Calculations on TiRh2Li (P4/mmm, #123) (using the TiRh2Zn cell parameters) with DFT-r2SCAN yield a product of resistivity and electron mean free path in the ab plane of 11.57 10⁻¹⁶ Ω m². With r2SCAN and HSE06, we obtain for AgMgRuF6 (P-31c, #163) an electronic part of the relative permittivity (εel) of 2.40, an ionic dielectric constant of 2.77, a refractive index (RI) of 1.55, a linear birefringence of 0.042, a reflectance R (hν < Eg) of 0.047 and an optical polarizability of 9.61 Å³ per formula unit. With r2SCAN+rVV10 with HSE06 band edges, we obtain for Re_Mo in ordered MoSe1.5S0.5 (P3m1, #156) (1b position, (x, y, z) = (1/3, 2/3, 0.49), growth chemical potentials giving the defect its lowest E_form) (remark: further charges may be stable) a ΔEf(q = +1) with the Fermi energy at the VBM of -0.14 eV and a ΔEf(q = -1) with the Fermi energy at the VBM of 2.53 eV. Calculations on BiMg30NiO32 (Pmmm) with r2SCAN+U shifted to the HSE06 gap yield a static refractive index n(0) of 1.77, an electronic part of the relative permittivity (εel) of 3.12, a n(589 nm) of 1.80, a long-wavelength birefringence of 0.005, a birefringence at a wavelength of 589 nm of 0.007 and a direct absorption onset at α = 1 μm⁻¹ of 4.86 eV. Calculations on rutile-type chromium dioxide with DFT-r2SCAN yield an average volume per atom of 9 Å3/atom. Experiment gives it a volume of 9.50 Å³/atom (diffraction). With r2SCAN+rVV10, we obtain for F-43m BN(110) on P63/mmc InSe(0001) an interface separation energy of 0.333 J m⁻², a minimum interfacial distance of 3.25 Å and an interface dipole potential step ΔV of 0.0891 eV. With HSE06+D3(BJ), we obtain for Nb3S5Se (P3m1) a formation energy of -1.2 eV atom⁻¹. Calculations on ZnInAl2As3Se (Pmm2) with DFT-HSE06 yield a net spin moment of 0.0 μB per atom.